Compound & Space group & Case & Theory & Remark & Result & experiment \\
\hline
CdPdF6 & R-3, no. 148 & Cd self-interstitial & HSE06 & further charges may be stable & transition level above valence band (+2/+1) 2.30 eV; transition level below conduction band (+2/+1) 1.78 eV; transition level above valence band (+1/0) 3.42 eV; transition level below conduction band (+1/0) 0.66 eV & - \\
orthorhombic lanthanum gallium oxide & Pnma, no. 62 & CB electrons & HSE06 with spin–orbit coupling & - & highest power factor over relaxation time (with a coefficient of at least 100 microvolt per K, 300 K) 2.8 ×10¹⁰ W/(m K² s); highest power factor over relaxation time (with a coefficient of at least 100 microvolt per K, 900 K) 15 ×10¹⁰ W/(m K² s) & - \\
caesium silver bismuth bromide double perovskite & - & - & revTPSS & - & isotropic shear modulus 8.50 GPa; isotropic Young's modulus 22.6 GPa; isotropic Poisson's ratio 0.332; elastic constant C11 37.6 GPa; elastic constant C12 14.8 GPa; elastic constant C13 14.8 GPa & Young's modulus 22.6 GPa, C11 44.52 GPa (single crystal, inelastic X-ray scattering), C12 17.6 GPa (by inelastic x-ray scattering, on a single crystal) \\
TiNi2Zn & Fm-3m & - & r2SCAN & - & shear modulus 60 GPa; Young's modulus 162 GPa & - \\
tetragonal trizinc diphosphide & - & - & r2SCAN & - & formation energy -0.3 eV per atom & formation enthalpy -38 kcal/mol (298 K) \\
HfSiO4 & I41/amd & B on Si's site next to Ti on Hf's site & r2SCAN & - & lowest energy found relative to the nearest pair (charge -1, 4.65 Å apart) 0.14 eV & - \\
Ca2ScInO & P4/mmm, no. 123 & - & r2SCAN & - & colour CIELAB (L*) 75; colour CIELAB (a*) 1; colour CIELAB (b*) 7; colour CIELAB (C*) 7 & - \\
(100) ZrCrSi surface & Pnma, no. 62 & terminated by Zr over Cr & r2SCAN & - & work function 3.1 eV & - \\
(551) RaSiF6 surface & F-43m, no. 216 & - & r2SCAN & - & surface energy 0.3 J/m² & - \\
MgVO2 & R-3m, no. 166 & - & r2SCAN+U & - & distance to the next valence band of its spin 0.00 eV & - \\
ZnAl2TeSe3 & P1 & electrons & r2SCAN with spin–orbit coupling & - & highest power factor over relaxation time (300 K) 8.2 ×10¹⁰ W/(m K² s); highest power factor over relaxation time (600 K) 30 ×10¹⁰ W/(m K² s); highest power factor over relaxation time (900 K) 59 ×10¹⁰ W/(m K² s) & - \\
RbScO2 & P6_3/mmc, no. 194 & - & SCAN & - & volume 15 Å³ per atom & volume 14.63 Å³/atom (diffraction) \\
Sc6IrSb2 & P31m, no. 157 & neutral vacant Sc site (12-fold site), 27-atom cell & rev-vdW-DF2 & - & density of states within about 0.4 eV of the Fermi level 0.981 states/eV per atom & - \\
UVO5 & Pbcm, no. 57 & at 300 K & r2SCAN+U & - & lattice thermal conductivity within one 100 nm grain (a) 7.2 W/(m K); lattice thermal conductivity within one 100 nm grain (b) 2.5 W/(m K); lattice thermal conductivity within one 100 nm grain (c) 5.0 W/(m K) & - \\
Sr5AuP & P21/m & - & r2SCAN & - & states at the Fermi level per eV per atom of its element (Sr 4d) 0.42; states at the Fermi level per eV per atom of its element (Au 5d) 0.017; states at the Fermi level per eV per atom of its element (P 3p) 0.078 & - \\
Pt2HfO6 & P-31m & - & r2SCAN & - & electrons per atom (filled shells, Pt 5d) 7.6; band centre from the valence band top (filled shells, Pt 5d) -3.77 eV; electrons per atom (filled shells, Hf 5d) 1.6; band centre from the valence band top (filled shells, Hf 5d) -4.22 eV; electrons per atom (filled shells, O 2p) 4.9; band centre from the valence band top (filled shells, O 2p) -3.84 eV & - \\
Sc2ZrAlN & P4/mmm & - & MS2 & - & formation energy -1.1 eV per atom & - \\
Ra2CrPuO6 & Fm-3m & - & r2SCAN+U & - & electron density of states mass 22 m_e; effective density of conduction states at 300 K 2.6e+21 per cm³; distance to the next conduction band of its spin 0.50 eV; distance to the conduction bottom of the other spin 0.35 eV; hole mass 2.7 m_e; hole density of states mass 7.3 m_e & - \\
CaBiO2F & P2_1/m, no. 11 & - & r2SCAN & - & electron mass (along a) 0.52 m_e; electron mass (along b) 0.57 m_e & - \\
K2AgSb3O9 & Pn-3, no. 201 & O self-interstitial, in the growth that favours it most & r2SCAN with HSE06 band edges & further charges may be stable & formation energy with Fermi level in mid gap 2.72 eV & - \\
Sc8Ni2Zn & C2/m, no. 12 & - & r2SCAN & - & states at the Fermi level 0.84 per eV per atom & - \\
BiCrGeO5 & P-1, no. 2 & - & r2SCAN+U & - & elastic constant (C24) 15.7 GPa; elastic constant (C25) 11.0 GPa; elastic constant (C26) -8.2 GPa; elastic constant (C34) -33.9 GPa; elastic constant (C35) 8.6 GPa; elastic constant (C36) -11.3 GPa & - \\
Cr2InB2 & Cmmm, no. 65 & - & SevenNet-l3i5 (machine-learned potential) & - & lowest optical phonon at the zone centre (negative if imaginary) 83.04 cm⁻¹ & - \\
U2PuO6 & Immm, no. 71 & - & HSE06 & - & theoretical band gap 0.9 eV & - \\